[r2SCAN+U+rVV10] NiN2H6Br2 [C2/m]: magnetic moment = 0.0 μB per atom
[r2SCAN] Ir4Cr3V [I4/mmm]: magnetic moment = 0.0 μB per atom
[r2SCAN] ZnBaO [Cmcm]: magnetic moment = 0.0 μB per atom
[r2SCAN+U+rVV10] MnMg3Cl8 [R-3m]: magnetic moment = 0.0 μB per atom
[r2SCAN] InSrBa [I4mm]: magnetic moment = 0.1 μB per atom
[r2SCAN+D3] Al2Fe3Si4 [Cmcm]: magnetic moment = 0.0 μB per atom
[r2SCAN] Ir2NdP2 [P4/nmm] (remark: 4f moments left out): magnetic moment = 0.0 μB per atom
[r2SCAN+U] CaMgCoF6 [P-31c]: magnetic moment = 0.3 μB per atom
[r2SCAN] VSb2 [Fddd]: magnetic moment = 0.0 μB per atom
[r2SCAN] RuCa3LiO6 [R-3c]: magnetic moment = 0.0 μB per atom
[r2SCAN] Pb4LiK3 [Cmcm]: magnetic moment = 0.0 μB per atom
[PBEsol] Pd2CeSi2, (100) slab, roughly 8 Å in thickness, outermost Ce sites occupied by Ca: magnetic moment = 0.0 μB per atom
[r2SCAN] MnPbZnMgO6 [R3]: magnetic moment = 0.3 μB per atom
[r2SCAN+rVV10] B2C18O4F12 [P2_1/c]: magnetic moment = 0.0 μB per atom
[TASK] CoPtFe5Mn [Amm2], pressurized to 7.5 GPa: magnetic moment = 2.5 μB per atom
[r2SCAN+rVV10] PtMnAsO6 [P-31c]: magnetic moment = 0.4 μB per atom
[PBEsol] Ga2Al2IrCo3 [Pmmm]: magnetic moment = 0.0 μB per atom
[r2SCAN+rVV10] AuCrTe4 [P2/m]: magnetic moment = 0.0 μB per atom
[PBEsol] Mn2FeAl3 [P4/mmm]: magnetic moment = 0.0 μB per atom
[r2SCAN+rVV10] CrNiSe4 [P2/m]: magnetic moment = 0.0 μB per atom
[r2SCAN] CoPd [P4/mmm]: magnetic moment = 1.2 μB per atom; vs expt.: CoPd (alloy, Fm-3m): saturation moment per atom 1.165 μB (magnetic induction)
[r2SCAN+rVV10] Tm4AsS3 [Cmmm] (remark: 4f moments left out): magnetic moment = 0.0 μB per atom
[r2SCAN+U] Mn4O7 [P-1]: magnetic moment = 1.3 μB per atom
[WC] Mo2YLa5O12 [P1] (remark: not the ground state): magnetic moment = 0.3 μB per atom